First-principles data

When Ag2 Ge1 S3 (Cmc21) is measured, the optical gap is 2.04 eV (extrapolated as for an indirect gap, at an unstated temperature, by diffuse reflectance, on a polycrystalline sample). Ag2 Ge1 S3 (No. 36) (+2.4% (100) biaxial strain, out-of-plane dimension fixed) was studied in revTPSS, where its calculated band gap E_g equals 0.6 eV. Within r²SCAN, C3 Hf1 Nb2 (No. 164) is found to have an interband ε_2 at 0.5 eV of 36, an interband ε_2 at 0.75 eV of 55, an interband ε_2 at 1 eV of 26, an interband ε_2 at 1.25 eV of 19, an interband ε_2 at 1.5 eV of 12 and an interband ε_2 at 2 eV of 8.0.